Simulation summary

formula & space group & system & theory & remark & result & experimental value \\
\hline
rhombohedral Nb$_3$HfO$_6$ & R-3 & - & r2SCAN + spin-orbit coupling & - & band gap E$_g$ including spin-orbit coupling (r2SCAN) 1.27 eV & - \\
La2Fe2Al2C & C2/m & +1.6% biaxial strain in the (001) plane & HSE12s & - & min. optical phonon freq. at Γ (imag. as negative) 107.8 cm-1 & - \\
tetragonal PtCoLa$_2$C & P4/mmm & - & DFT (r2SCAN) & - & Bader partial charge averaged over La sites 1.57 e; Bader partial charge averaged over Co sites -0.05 e; Bader partial charge averaged over Pt sites -1.55 e; Bader partial charge averaged over C sites -1.55 e & - \\
ZrIn2Ga & I4/mmm & - & PET-OMat-S (machine-learned potential) & - & elastic tensor component C$_{44}$ 59.49 GPa; Poisson's ratio (Hill) 0.227; polycrystalline longitudinal sound velocity 4.558 km/s; transverse sound velocity v$_t$ of the polycrystalline aggregate 2.708 km/s; Debye temperature from elastic constants 323.9 K & - \\
massicot (PbO) & - & carbon substituting for oxygen ($\mathrm{C_{O}}$) & hybrid DFT (HSE06) & - & ε(4+/3+) − E$_v$ 0.54 eV; E$_c$ − ε(4+/3+) 2.41 eV & - \\
trigonal AlGa$_2$InAs$_4$ & P3m1 & - & DFT (PBEsol) & without LO-TO splitting & highest optical phonon frequency at Γ 361 cm-1 & - \\
orthorhombic Zr$_3$PN & Cmcm & - & DFT (r2SCAN) & - & spectral width of the indefinite-permittivity range 0.00 eV; average interband ε₂ between 800 and 2500 nm 38 & - \\
Rb3MnF7 & P4/mbm & - & r2SCAN+U & - & cell volume per atom 17 A^3/atom & volume = 17.35 Å³/atom (diffraction) \\
La4Au3Ge & Pmm2 & - & optB88-vdW & - & mean density of states in a window of roughly ±0.4 eV centred on E$_F$ 0.916 states/eV per atom & - \\
monoclinic BiCa$_2$F & P2$_1$/c & - & r2SCAN and r2SCAN+rVV10 & - & high-frequency dielectric constant 7.71; vibrational part of the static dielectric constant 11.1; optical refractive index 2.78; linear birefringence 0.159; reflectance R (hν < E$_g$) 0.221; α$_e$ 17.1 Å³ per formula unit & - \\
zinc-blende BAs & - & molybdenum interstitial migration, singly positive, unpaired electrons: 1 & RPA+ on r2SCAN's orbitals & If the spin changes on the way, to 3 unpaired electrons, the barrier in r2SCAN could be as low as 3.10 eV; If the spin changes on the way, to 3 unpaired electrons, the barrier in HSE06 could be as low as 3.05 eV; r2SCAN's own value at that k-point differs by 0.35 eV from that with the cell's usual sampling, so the defect's levels disperse or its state differs; this method missed its lab check & three-dimensional diffusion barrier 3.53 eV & - \\
SnTaO3 & C2 & N on O's site, site 4c at 0.14 0.03 0.33, in the growth that favours it most & r2SCAN with HSE06 band edges & - & formation energy (charge +1, Fermi level at VBM) 1.02 eV; formation energy (charge 0, Fermi level at VBM) 1.08 eV & - \\
hexagonal AlZn$_2$Y & P6$_3$/mmc & keeping the YPd$_2$Al lattice & r2SCAN+SOC & - & mean density of states in a window of roughly ±0.2 eV centred on E$_F$ 0.201 states/eV per atom & - \\
hexagonal Sn$_2$Zn$_3$PtNi & P6$_3$/mmc & dilute Bi impurity & DFT (r2SCAN) & it replaces Sn; with a chemical potential of -0.09 eV for the replaced atom & impurity solution energy relative to its pure element 0.60 eV & - \\
hexagonal Pd$_2$LaSrP$_2$ & P6$_3$/mmc & - & DFT (r2SCAN) & - & average interband ε₂ between 800 and 2500 nm 11 & - \\
rhombohedral Al$_2$In$_3$P$_2$As$_3$ & R3m & biaxially strained by +1% in the (0001) plane, cell otherwise fixed & GFN1-xTB (tight binding) & - & E(ε) − E(0) 1.997 meV per atom; mean in-plane stress σ$_∥$ (positive = tensile) 1.281 GPa & - \\
orthorhombic Zr$_2$ScN$_3$ & Immm & - & DFT (PBEsol) & - & incompressibility 252 GPa & - \\
Au2AgGa & P21/c & - & DFT (r2SCAN) & - & 5d orbital population per Au atom (occupied states) 9.7; mean energy of the filled gold 5d states measured from the Fermi level -4.79 eV; 4d orbital population per Ag atom (occupied states) 9.8; mean energy of the filled silver 4d states measured from the Fermi level -4.76 eV; 4s orbital population per Ga atom (occupied states) 1.4; mean energy of the filled gallium 4s states measured from the Fermi level -6.32 eV & - \\
rhombohedral Ca$_3$GeN$_3$ & R-3 & - & DFT (r2SCAN) & - & mean polar LO phonon energy 63 meV & - \\
Li2PdZn & F-43m & - & DFT (r2SCAN) & - & total magnetic moment per atom 0.0 Bohr magnetons per atom & - \\
MgZn3Al2 & C2/c & - & DFT (r2SCAN) & - & ε$_1$ at 633 nm -28; imaginary part of the dielectric function at 633 nm 23 & - \\
trigonal Al$_2$Mg$_2$S$_5$ & P-3m1 & - & r2SCAN+rVV10 & - & VB1–VB2 splitting 0.00 eV & - \\
tetragonal InLaSr$_2$N & P4/mmm & - & r2SCAN+rVV10 & - & La quadrupolar coupling magnitude 203 MHz; highest-frequency La NQR line 43.6 MHz; zz component of the In electric-field-gradient tensor in its principal axis system 16.3 ×10²¹ V/m²; asymmetry parameter η of the In EFG tensor 0.00; In quadrupolar coupling magnitude 304 MHz; highest-frequency In NQR line 50.7 MHz & - \\
melt-quenched amorphous (SiO$_2$)$_{0.22}$(ZrO$_2$)$_{0.18}$(ZnO)$_{0.06}$(TeO$_2$)$_{0.54}$ & - & - & r2SCAN+rVV10 & a learned potential made the glass & Cahill-Pohl minimum thermal conductivity at 300 K 0.67 W/(m·K); high-temperature limit of the Cahill-Pohl minimum thermal conductivity 0.71 W/(m·K); longitudinal acoustic (LA) sound velocity v$_{LA}$ 3.62 km/s; v$_T$ 2.07 km/s & - \\
tetragonal GaIr$_2$Nb$_2$Sb & I-42d & oxygen substituting for antimony ($\mathrm{O_{Sb}}$), optimal growth conditions for forming the defect & r2SCAN with HSE06 band edges & further charges may be stable & formation energy (charge -1, Fermi level at VBM) 5.95 eV & - \\
rock-salt CaSe & - & - & DFT (r2SCAN) & - & lattice parameter a 5.935 angstrom & a = 5.916 Å (NaCl type, 298 K) \\
monoclinic SnPb$_3$Se$_2$S$_2$ & C2/m & - & BEEF-vdW & - & cell volume per atom 29 A^3/atom & - \\
triclinic C$_{12}$H$_8$CuMo$_3$N$_4$O$_{11}$ & P-1 & - & r2SCAN+rVV10 & - & total magnetic moment per atom 0.0 Bohr magnetons per atom & - \\
triclinic In$_2$Zn$_2$Ag$_5$ & P-1 & - & DFT (r2SCAN) & - & imaginary part of the interband dielectric function at 3 eV 6.5; imaginary part of the interband dielectric function at 5 eV 2.7 & - \\
SnSb$_2$Te$_4$(0001)/monoclinic BiVO$_4$(010) stack & - & - & r2SCAN+rVV10 with HSE06 band edges & - & valence-band offset (film minus the substrate) 2.65 eV & - \\
tetragonal Be$_7$Mg$_8$CaTe$_{16}$ & I-4 & (100) surface plane & DFT (r2SCAN) & perhaps lowered by a distortion & γ$_{surf}$ 0.6 J m⁻² & - \\
orthorhombic CdSrBaAs$_2$ & Cmc2$_1$ & -3% biaxial strain parallel to (001) & DFT (PBEsol) & - & min. optical phonon freq. at Γ (imag. as negative) 61.57 cm-1 & - \\